Simulation summary

- monoclinic Ag₂CuSn (space group No. 11): DFT (r2SCAN) shortest interatomic distance 2.701 Å
- monoclinic Cs₂PO₃ (space group No. 12): DFT (r2SCAN) electronic contribution to the dielectric constant 2.57, frequency of the softest optical mode at the Brillouin-zone center 31 cm⁻¹, highest zone-centre phonon wavenumber with the longitudinal-optical (LO) correction 1097 cm⁻¹
- defect chalcopyrite CdGa2S4 (space group I-4), at 6 GPa: DFT (PBEsol) (remark: without LO-TO splitting) top zone-centre optical mode 402 cm⁻¹ [expt.: CdGa2S4 (I-4) at ambient pressure: highest zone-centre phonon 363 cm⁻¹ (single crystal, room-temperature Raman)]
- orthorhombic GeS (space group No. 63): r2SCAN+rVV10 formation energy -0.27 eV/atom [expt.: GeS (orthorhombic, Pnma): formation enthalpy -69 kJ/mol]
- β-InSe (space group No. 194): DFT (r2SCAN) net magnetic moment μ 0.00 Bohr magnetons per atom
- trigonal SrSn₂As₂ (space group No. 164): DFT (r2SCAN) net magnetic moment μ 0.00 Bohr magnetons per atom
- CrNiRh (space group C2/c): DFT (r2SCAN) ρ 9.52 g/cc, energy above the lowest-energy combination of other phases 60 meV per atom, crystal binding energy relative to isolated atoms 4.57 eV/atom, total density of states (TDOS) at EF 1.02 per eV per atom
- MgCd3S4 (space group P-43m): BEEF-vdW net magnetic moment μ 0.00 Bohr magnetons per atom
- rhombohedral BiSbTe₃ (space group No. 166), atomically thin sheet, 2 layers: SevenNet-0+D3(BJ) (machine-learned potential) cleavage energy Ecl 0.43 J m-2
- cubic CaGe₃Te₄ (space group No. 221): r2SCAN+rVV10 effective mass of electrons 0.18 m0
- NbMoBe4 (space group P63mc): DFT (r2SCAN) ρ 5.67 g/cc, energy above the lowest-energy combination of other phases -11 meV per atom, crystal binding energy relative to isolated atoms 4.84 eV/atom, total density of states (TDOS) at EF 0.31 per eV per atom
- rhombohedral Y₃O₄Cl (space group No. 166): r2SCAN+rVV10 formation energy -3.73 eV/atom
- TaBeB (space group P-6m2): DFT (PBEsol) electron-phonon resistivity at 300 K 15.1 μΩ cm
- VO(AsO4) (space group P4/n): r2SCAN+rVV10 (remark: without LO-TO splitting) top zone-centre optical mode 1014 cm⁻¹
- CsI (space group Fm-3m): DFT (PBEsol) ρ 3.879 g/cc, mean NN distance 3.817 Å, lattice parameter a 7.634 Å, I-site bond length averaged over the 6 nearest neighbours 3.817 Å [expt.: a = 7.66 Å (β, rock-salt); CsI (Pm-3m): density 4.51 g/cm³ (298 K, unactivated)]
- orthorhombic Er₂Ni₂Pb (space group No. 65): DFT (r2SCAN) (remark: 4f moments left out) net magnetic moment μ 0.00 Bohr magnetons per atom
- MgZr2Ru4In (space group P4/mmm): DFT (r2SCAN) ρ 9.18 g/cc, crystal binding energy relative to isolated atoms 5.46 eV/atom, total density of states (TDOS) at EF 0.98 per eV per atom
- trigonal InGa₂N₃ (space group No. 156), on the lattice of InAl2N3: DFT-LDA calculated minimum direct band gap 0.679 eV
- cubic Cs₃LaCl₆ (space group No. 225): DFT (r2SCAN) net magnetic moment μ 0.00 Bohr magnetons per atom
- trigonal Ta₃Al₅C₂ (space group No. 164): DFT (r2SCAN) net magnetic moment μ 0.00 Bohr magnetons per atom
- InP, at 2 GPa: DFT (PBEsol) effective mass of electrons 0.06 m0 [expt.: InP (F-43m) at ambient pressure: electron mass 0.08 m_e (300 K)]
- tetragonal PuAsSe (space group No. 129): hybrid DFT (HSE06) formation energy -1.58 eV/atom
- orthorhombic Cd₃F₂Br₃Cl (space group No. 42): HSE06@PBE calculated E_gap 3.02 eV
- rhombohedral MgBi₂TiO₆ (space group No. 146): HSE03 calculated E_gap 3.62 eV
- hexagonal K₂Ba₂Pt (space group No. 194): DFT (r2SCAN) average volume per atom 55.9 Å^3/atom
- orthorhombic CNSeI (space group No. 62): DFT (r2SCAN) net magnetic moment μ 0.00 Bohr magnetons per atom
- AlB2-type VB2 (space group P6/mmm), +0.75% uniaxial strain along [11-20]: DFT (r2SCAN) average volume per atom 7.8 Å^3/atom [expt.: unstrained VB2 (P6/mmm): volume 7.82 Å³/atom (diffraction)]
- triclinic Li₂Al₂Si₃GeO₁₂ (space group No. 1): DFT (PBE) mean interatomic distance between silicon and its 4 nearest neighbouring atoms 1.643 Å
- orthorhombic YLaAl₂Si₂ (space group No. 44): DFT (PBE) (remark: doubtful) D(E) averaged from about 0.2 eV below to about 0.2 eV above EF 0.159 states/eV per atom
- hexagonal ordered Ta₀.₅Nb₀.₅Si (space group No. 187): DFT (r2SCAN) average volume per atom 20.7 Å^3/atom
- monoclinic (C₃H₃N₃)₂(I₂) (space group No. 12): r2SCAN+D4 formation energy 0.08 eV/atom
- LuHfNbO6 (space group P312): DFT (r2SCAN) ρ 8.17 g/cc, crystal binding energy relative to isolated atoms 7.13 eV/atom